Simulation summary

Within LDA, CsNaTe (P-6m2) is found to have a computed smallest direct gap of 1.467 eV.
In3AlP3Sb (Pmm2) ((100) biaxial strain, ε∥ = +3%, ε⊥ = 0) was studied in PBEsol (remark: doubtful: the gap is so narrow that the bands may be crossed or inverted), where its computed smallest direct gap equals 0.052 eV.
Within HSE06, In2GaAl2Sb5 (R3m) (under an applied pressure of 1 GPa) is found to have a computed smallest direct gap of 0.613 eV.
Within HISS, C2H4N2NiSe4 (P21/c) (same cell size and shape as C2H4N2NiS4) is found to have a computed smallest direct gap of 3.031 eV.
Within DD-r²SCANH, AgP3O8 (C2/m) is found to have a computed smallest direct gap of 6.790 eV and an optical transition energy (median) of 16.50 eV.
As2InSe4Cl (C2/m) was studied in HSE06, where its computed smallest direct gap equals 1.734 eV.
Within HISS, Pb2GeSSe2 (Imm2) (same cell size and shape as Pb2SnSSe2) is found to have a computed smallest direct gap of 1.110 eV.
K2CdSnI6 (R3) (+2% biaxial strain parallel to (0001)) was studied in HSE06, where its computed smallest direct gap equals 2.340 eV, its direction-averaged hole mass mh (harmonic mean) equals 0.755 m₀, its strain energy equals 2.678 meV/atom and its average in-plane stress (tensile positive) equals 0.503 GPa.
TaNbCo2Si2 (P-4m2) (+1.5% biaxial strain parallel to (001)) was studied in r²SCAN+rVV10, where its computed smallest direct gap equals 1.500 eV.
ScGaAl2N4 (P4mm) was studied in r2SCAN, where its computed smallest direct gap equals 1.173 eV.
Within HSE06, Sr2SnO4 (P42/ncm) (+1.2% biaxial strain parallel to (001)) is found to have a computed smallest direct gap of 4.422 eV. When unstrained Sr2SnO4 (Cmce) is measured, the optical gap is 4.6 eV (roughly, at an unstated temperature, by optical absorption).
delafossite AgAlO2 (R-3m) (+1.5% biaxial strain in the (10-10) plane, other dimensions held) was studied in SCAN, where its computed smallest direct gap equals 3.123 eV.
Within HSE06, Cd3Mg3TeS3Se2 (Cm) is found to have a computed smallest direct gap of 2.125 eV.
Within B1WC, C8H6Se2 (P21/c) (under an applied pressure of 3 GPa) is found to have a computed smallest direct gap of 3.367 eV.
Within LDA, Te (P3121) (+3.6% shear deformation between [11-20] and [1-100]) is found to have a computed smallest direct gap of 0.416 eV. When unstrained Te (P3121) is measured, the band gap is 0.34 eV (crystalline Te).
CsRbK2Ca4Sb4 (I4mm) was studied in HSE06, where its computed smallest direct gap equals 2.232 eV.